Simulation summary

## Tm6Ni2Sn (Immm), wavelength: 430, thickness: 10
DFT-r2SCAN results
yellowness (b*): 4
CIELAB chroma: 4
planar-surface α<sub>s</sub>: 44 %
T<sub>vis</sub> (daylight, 10 nm thick film): 27 %
width of the energy window where the principal components of Re ε differ in sign: 0.00 eV
difference in reflectivity between polarization directions at a wavelength of 430 nm: 8 points

## CuCd2AlS4 (Cm)
DFT-r2SCAN results
remark: with a line 97% as strong at 410 cm⁻¹
wavenumber of the strongest IR band: 344 cm⁻¹

## LaLuS<sub>3</sub> (Pnma)
DFT-r2SCAN results
lowest zone-centre optic mode frequency (negative when imaginary): 37.78 cm⁻¹

## Hf6Zr2N (Fm-3m)
DFT-r2SCAN results
unscreened Drude plasma energy: 4.34 eV
lowest plasmon excitation energy: 17.11 eV
−ε<sub>1</sub>/ε<sub>2</sub> at 633 nm: 0.28
total solar absorptance of an opaque surface: 39 %
T<sub>lum</sub> (film thickness 10 nm): 25 %
interband ε<sub>2</sub> averaged over 800–2500 nm: 37

## LaNbO<sub>4</sub> (I4<sub>1</sub>/a), W on the Nb site (W<sub>Nb</sub>)
r2SCAN with HSE06 band edges results
number of unpaired electrons per defect of charge +1: 0.00
number of unpaired electrons per defect of charge 0: 1

## InSb<sub>2</sub>Ti<sub>6</sub> (P-62m)
SevenNet-l3i5 (machine-learned potential) results
remark: doubtful: it relaxed to a cell whose proportions differ from the given one's by over 8%
lowest zone-centre optic mode frequency (negative when imaginary): 56.91 cm⁻¹

## Co3Zn (P4/mmm)
DFT-r2SCAN results
elastic constant C<sub>11</sub>: 330 GPa
elastic constant C<sub>12</sub>: 57.0 GPa
elastic constant C<sub>13</sub>: 150 GPa
elastic constant C<sub>33</sub>: 225 GPa
elastic constant C<sub>44</sub>: 132 GPa
elastic constant C<sub>66</sub>: 55.7 GPa

## NTa<sub>2</sub>Zr (P4/nmm)
DFT-r2SCAN results
Δa/a (%) per 1% ΔV/V: 0.37
Δc/c (%) per 1% ΔV/V: 0.26

## Au<sub>6</sub>CaLa<sub>5</sub> (100) surface (Immm), 7.9 Å thick
optB88-vdW results
remark: doubtful: it includes the strain energy of another functional's geometry
surface energy: 1.04 J m⁻²

## O<sub>6</sub>SrTa<sub>2</sub> (Pbcn)
DFT-HSE06 results
average volume per atom: 13.5 Å3/atom
lab value: O6SrTa2 (Pnma): volume = 13.12 Å³/atom (diffraction)

## LiLuF4 (I41/a)
B3LYP results
ΔE<sub>f</sub>: -4.04 eV atom⁻¹

## AgCrTeO6 (Cc)
r2SCAN and HSE06 results
strongest IR peak position: 448 cm⁻¹
highest infrared intensity among the vibrational modes: 1350 km/mol
IR intensity summed over all modes: 8016 km/mol
highest polar longitudinal optical phonon frequency: 725 cm⁻¹

## RhCo3Zn4 (P4/mmm)
DFT-PBEsol results
average volume per atom: 11.9 Å3/atom

## LaPt (Cmcm)
DFT-r2SCAN results
density of states at the Fermi level with spin-orbit coupling: 0.71 per eV per atom
cohesion energy calculated with SO coupling: 5.74 eV atom⁻¹

## InO<sub>3</sub>Si (P-31m)
DFT-HSE06 results
theoretical smallest direct gap: 3.502 eV
orientationally averaged effective hole mass (harmonic average): 0.971 m₀

## Si5CGe4 (R3m), -1% uniaxial strain along [0001]
DFT-HSE06 results
average volume per atom: 19.0 Å3/atom